crystal & space group & system & functional & remark & result & experiment \\
\hline
ScSb$_{3}$Se$_{6}$ & R-3m, #166 & R3m atomic arrangement with 0% mixed pairs & rev-vdW-DF2 & doubtful: the gap is so narrow that the bands may be crossed or inverted & calculated band gap 0.14 eV & - \\
Ca$_{2}$Zn$_{3}$ & Immm, #71 & - & DFT-r2SCAN & - & average Bader volume of Ca 15.9 Å3; average Bader volume of Zn 26.7 Å3 & - \\
TiAuIn$_{2}$ & P4/mmm, #123 & -1.2% axial strain in the [001] direction & mTASK & - & N(E) within ~0.2 eV of E$_{F}$ 0.517 states/eV per atom; mean Fermi velocity ⟨v$_{F}$⟩ 4.798 10⁵ m/s & - \\
AgCd$_{2}$AlO$_{4}$ & I-42m, #121 & In atom occupying a Cd lattice site, host decomposition products as atomic reservoirs & r2SCAN with HSE06 band edges & - & defect formation energy at the valence band maximum (q = +1) -0.95 eV; defect formation energy at the valence band maximum (q = 0) 0.39 eV & - \\
Rb$_{2}$GeS$_{3}$ & C2/m, #12 & S on the Ge site & r2SCAN+rVV10 with HSE06 band edges & - & spectral width of the emission at T = 300 K (h⁺ capture, initial q = -1) 0.56 eV & - \\
Ba$_{2}$ZnF$_{6}$ & I4/mmm, #139 & - & DFT-HSE06 & - & calculated E$_{g}$ (direct) 8.083 eV; median optical transition energy E$_{med}$ 16.11 eV & - \\
NaCl-type calcium telluride & - & - & DFT-HSE06 & - & formation energy from the elements -1.85 eV/atom & formation enthalpy = -63 kcal/mol \\
C$_{2}$H$_{9}$MnNO$_{7}$P$_{2}$ & Cc, #9 & - & r2SCAN+U+rVV10 & - & mean atoms-in-molecules (AIM) charge on N -1.11 e; mean atoms-in-molecules (AIM) charge on H 0.37 e; mean atoms-in-molecules (AIM) charge on Mn 1.63 e; mean atoms-in-molecules (AIM) charge on C -0.34 e; mean atoms-in-molecules (AIM) charge on P 3.68 e; mean atoms-in-molecules (AIM) charge on O -1.51 e & - \\
Ca$_{3}$Cu$_{3}$Ga$_{8}$ & C2/m, #12 & - & DFT-r2SCAN & - & interband ε$_{2}$ at 0.5 eV 70; interband ε$_{2}$ at 0.75 eV 60; interband ε$_{2}$ at 1 eV 48; interband ε$_{2}$ at 1.25 eV 43; interband ε$_{2}$ at 1.5 eV 39; interband ε$_{2}$ at 2 eV 22 & - \\
AgZn$_{2}$InPo$_{4}$ & I-42m, #121 & - & DFT-HSE06 & - & calculated minimum direct band gap 0.12 eV & - \\
VFeRh$_{2}$ & P4/mmm, #123 & - & DFT-r2SCAN & - & resistivity–mean free path product along the worst axis 9.86 ×10⁻¹⁶ Ω m²; charge-current spin polarization P$_{j}$ -35 % & - \\
CdZnTe$_{2}$ & R3m, #160 & - & r2SCAN+rVV10 & - & E_above_hull 21 meV atom⁻¹; cohesive energy 2.51 eV/atom; ρ 5.74 g/cm^3; SOC-corrected formation energy -0.496 eV/atom & - \\
CaSnTeO6 & P-31c & holes & HSE06 + spin-orbit coupling & The holes are so heavy that they may hop rather than move in bands, which the calculation assumes & thermoelectric power at 300 K and a carrier density of 1e+18 cm⁻³ 738 μV/K; thermoelectric power at 300 K and a carrier density of 1e+19 cm⁻³ 540 μV/K; thermoelectric power at 300 K and a carrier density of 1e+20 cm⁻³ 342 μV/K; thermoelectric power at 300 K and a carrier density of 1e+21 cm⁻³ 154 μV/K & - \\
Y$_{2}$CuAl$_{2}$ & C2/m, #12 & - & DFT-r2SCAN & - & Cu–Al nearest-neighbor distance 2.50 Å; Y–Al nearest-neighbor distance 3.07 Å; Y–Cu nearest-neighbor distance 3.07 Å & - \\
ScZr3 & P-6m2 & - & DFT-HSE06 & - & calculated band gap 0.00 eV & - \\
CaFe3O5 & Cmcm & - & r2SCAN+U & - & modulus of rigidity 80.2 GPa; E-modulus 208 GPa; Poisson's ratio 0.30; ρ 4.95 g/cm^3; bulk modulus −V(∂P/∂V) 169 GPa; Ranganathan–Ostoja-Starzewski anisotropy index 0.07 & - \\
Ag$_{2}$ZnSiO$_{4}$ & Pc, #7 & - & DFT-r2SCAN & - & density-of-states mass of conduction electrons 0.35 mₑ; effective density of states in the conduction band at 300 K 5.2e+18 cm^-3; energy distance from the lowest conduction band to the next 3.27 eV; effective mass of holes 4.8 mₑ; effective hole mass for density of states calculations 13 mₑ; effective density of states at the valence band edge at 300 K 1.1e+21 cm^-3 & - \\
NiIrPt$_{6}$ & I4/mmm, #139 & - & DFT-r2SCAN & - & interband ε$_{2}$ at 3 eV 12; interband ε$_{2}$ at 5 eV 4.8 & - \\
SrLa$_{2}$SbN & P4/mmm, #123 & - & r2SCAN+rVV10 & - & volume-specific absorption cross-section σ$_{abs}$/V of a small sphere in H₂O (400–700 nm) 14 μm²/μm³; volume-specific absorption cross-section σ$_{abs}$/V of a small sphere in H₂O (700–1350 nm) 18 μm²/μm³ & - \\
Cs$_{5}$CaNi$_{4}$F$_{15}$ & P6$_{3}$/mmc, #194 & - & r2SCAN+U & - & saturation magnetization 0.22 T & - \\
ScCu$_{4}$Au & F-43m, #216 & - & SevenNet-0 (machine-learned potential) & - & VRH shear modulus G 35.00 GPa; isotropic Young's modulus in the Voigt–Reuss–Hill (VRH) scheme 96.24 GPa; elastic modulus C$_{11}$ 165.5 GPa; elastic modulus C$_{12}$ 109.4 GPa; elastic modulus C$_{44}$ 40.62 GPa; ν$_{H}$ 0.375 & - \\
alpha-SrGe(PO$_{4}$)$_{2}$ & - & - & DFT-r2SCAN & - & number of 2p electrons per oxygen atom in filled states 5.1; O 2p-band center vs. VBM (occupied states) -2.81 eV & - \\
TiGeO$_{4}$ & I-4m2, #119 & under biaxial strain of +2.4% in the (001) plane, other dimensions fixed & HSEsol & - & calculated band gap 3.92 eV & - \\
PbIn2Br2Cl2 & C2/m & - & r2SCAN+rVV10 & - & effective hole mass for density of states calculations 2.1 mₑ; effective density of states at the valence band edge at 300 K 7.5e+19 cm^-3; VB1–VB2 splitting 0.83 eV & - \\
V$_{2}$FeB$_{2}$ & Immm, #71 & - & DFT-r2SCAN & - & T$_{MF}$ 573 K; asymptotic Curie temperature 573 K; magnon bandwidth 224 meV & - \\
PdPbS & Pca2$_{1}$, #29 & - & DFT-PBEsol & - & lowest optical phonon frequency at Γ (imaginary shown as negative) 55.73 cm^-1 & - \\
BaAgScS3 & Pnma & S vacancy, site 4c at 0.11 0.25 0.86 & DD-RSH-CAM & further charges may be stable & (+2/0) level relative to the valence band maximum 0.80 eV; (+2/0) level's depth below the conduction band minimum 1.54 eV & - \\
NaMoP$_{2}$O$_{7}$ & P2$_{1}$/c, #14 & - & r2SCAN+U shifted to the HSE06 gap & - & long-wavelength refractive index 1.73; high-frequency dielectric constant ε$_{∞}$ 2.98; real refractive index (589 nm) 1.75; optical birefringence (λ → ∞) 0.033; optical birefringence at 589 nm 0.037; Abbe number 43 & - \\
BaMg$_{2}$AuIn & I4mm, #107 & - & DFT-r2SCAN & - & width of the hyperbolic region 0.00 eV; average interband ε₂ between 800 and 2500 nm 29 & - \\
Ba$_{2}$WTiO$_{6}$ & Fm-3m, #225 & keeping the Sr$_{2}$WTiO$_{6}$ lattice & DFT-r2SCAN & - & mean nearest-neighbour distance 2.131 Å; average distance from the Ba site to its 12 nearest neighbors 2.791 Å & - \\
Ce$_{2}$CS & R-3m, #166 & - & DFT-r2SCAN & - & total magnetic moment per atom 0.00 μ_B/atom & - \\
thallium indium disulfide (TlInS$_{2}$) & I4cm, #108 & - & DFT-r2SCAN & - & volume per atom 26.2 Å³ per atom & TlInS2 (P63/mmc): volume = 23.63 Å³/atom (diffraction) \\